[experimental] CoFeCrGe (F-43m, 16 atoms per cell, polycrystal, XRD): unit cell volume = 192.2 Å³
[experimental] KAsOF4 (P21/c, Z = 4, diffraction): unit cell volume = 402.7 Å³
[experimental] LaPt2 (Fd-3m, 24 atoms per cell, diffraction): unit cell volume = 466.4 Å³
[experimental] LaAsRh (I41md, 12 atoms per cell, diffraction): unit cell volume = 262.1 Å³
[experimental] Ho6FeSb2 (P-62m, Z = 1, diffraction): unit cell volume = 234.4 Å³
[experimental] YbOs2Si2 (I4/mmm, 10 atoms per cell): unit cell volume = 162.9 Å³
[experimental] W (Im-3m, 2 atoms per cell, powder, Debye-Scherrer X-ray diffraction): unit cell volume = 31.55 Å³
[experimental] EuCo2Si2 (I4/mmm, Z = 2, 300 K, synchrotron powder diffraction): unit cell volume = 151.3 Å³
[experimental] Co2Nb (C15, Fd-3m, 24 atoms per cell, powder, XRD Rietveld): unit cell volume = 310.2 Å³
[experimental] EuAg (Pnma, 8 atoms per cell, diffraction): unit cell volume = 239.6 Å³
[experimental] C7H15N3O6 (P1, Z = 1, 105 K, diffraction): unit cell volume = 263.9 Å³
[experimental] NaCa2Si3HO9 (P-1, 32 atoms per cell, diffraction): unit cell volume = 384 Å³
[experimental] KB5O8 (Pbca, Z = 8, diffraction): unit cell volume = 1280 Å³
[experimental] MnSnF6 (R-3, hexagonal axes, 24 atoms per cell): unit cell volume = 358.3 Å³
[experimental] BaCN2 (rhombohedral, R-3c, hexagonal axes, 72 atoms per cell, powder, hexagonal setting, diffraction): unit cell volume = 1418 Å³
[experimental] Ge4S6I4 (trigonal, P-3, 28 atoms per cell, single crystal): unit cell volume = 927.6 Å³